Compound	Space group	Case	Method	Result	measured
Cu₃FeS₄	No. 121	Bi substitutional on Fe (BiFe), 1 in 4	r2SCAN	lattice constant a 5.270 Å; lattice constant c 10.50 Å; mean distance from the doped site to its 4 nearest neighbours 2.569 Å; change in volume per atom 3.474 %	-
titanium silicon carbide MAX phase	-	-	rev-vdW-DF2	lattice constant a 3.063 Å; lattice constant c 17.643 Å	a = 3.068 Å
L12 LuPt3	Pm-3m	-	PBE+D3	lattice constant a 4.036 Å	a = 4.027 Å (X-ray powder diffraction)
KTlPb2Cl6	R3	-	HSE06	lattice constant a 7.780 Å; lattice constant c 19.59 Å; density 4.222 g/cm³; mean distance to the nearest neighbour 2.939 Å	-
VSi	No. 198	-	r2SCAN	lattice constant a 4.711 Å; density 5.020 g/cm³; mean distance to the nearest neighbour 2.376 Å; shortest distance from V to another atom 2.376 Å	-
β-CuCNS	No. 186	Rh substitutional on Cu (RhCu), 1 in 8	r2SCAN	lattice constant a 3.757 Å; lattice constant c 11.00 Å; mean distance from the doped site to its nearest neighbour 2.050 Å; change in volume per atom -0.872 %	-
monoclinic cerium niobate	-	-	PBEsol	lattice constant a 7.034 Å; lattice constant b 11.19 Å; lattice constant c 5.111 Å; density 6.365 g/cm³; mean distance to the nearest neighbour 1.987 Å; β of the conventional cell 129.6 °	a = 7.261, b = 11.403, c = 5.162 Å (single crystal, 100 K, single-crystal X-ray diffraction, on the paper's own axes)
AlGe	No. 8	-	r2SCAN	lattice constant a 7.977 Å; lattice constant b 2.998 Å; lattice constant c 7.949 Å; density 3.972 g/cm³; mean distance to the nearest neighbour 2.486 Å; β of the conventional cell 118.8 °	-
silica	No. 122	+1% uniaxial strain along [110]	r2SCAN	lattice constant a 4.976 Å; lattice constant c 7.299 Å; density 2.208 g/cm³; mean distance to the nearest neighbour 1.613 Å; shortest distance from Si to its first shell of neighbours 1.613 Å; longest distance from Si to its first shell of neighbours 1.613 Å	unstrained SiO2 (hexagonal quartz-like): density = 2.65 g/cm³; unstrained SiO2 (β-cristobalite, I-42d): a = 5.07, c = 7.17 Å
Hf₂ZrNi	No. 123	Ti substitutional on Hf (TiHf), 1 in 16	r2SCAN	lattice constant a 3.181 Å; lattice constant c 7.473 Å; mean distance from the doped site to its 4 nearest neighbours 2.628 Å; change in volume per atom -0.770 %	-
β-Ga2O3	C2/m	-1.2% biaxial strain in the (100) plane	r2SCAN	lattice constant a 12.41 Å; lattice constant b 3.003 Å; lattice constant c 5.738 Å; density 5.984 g/cm³; mean distance to the nearest neighbour 1.856 Å; shortest distance from O to its first shell of neighbours 1.828 Å	Ga2O3 (C2/m): a = 4.982, c = 13.433 Å (298 K, on the paper's own axes); unstrained Ga2O3 (beta, C2/m): density = 5.88 g/cm³
orthorhombic LuFeO₃	-	-	HSE06	lattice constant a 5.543 Å; lattice constant b 7.586 Å; lattice constant c 5.209 Å	a = 5.547, b = 7.565, c = 5.213 Å (diffraction, on the paper's own axes)
Ta3W3N4	P4mm	-	r2SCAN	lattice constant a 3.026 Å; lattice constant c 12.70 Å; density 16.43 g/cm³; mean distance to the nearest neighbour 2.183 Å	-
L12 HfRh₃	-	-	B3LYP	lattice constant a 3.960 Å	a = 3.911 Å (Cu3Au type)
zinc-blende aluminum nitride	-	-	revPBE	lattice constant a 4.424 Å	a = 4.38 Å (zincblende)
As₂SSe₂	No. 166	-3% biaxial strain in the (0001) plane	r2SCAN+D3(BJ)	lattice constant a 3.598 Å; lattice constant c 28.40 Å; density 5.316 g/cm³; mean distance to the nearest neighbour 2.587 Å; shortest distance from Se to its first shell of neighbours 2.567 Å; longest distance from Se to its first shell of neighbours 2.567 Å	-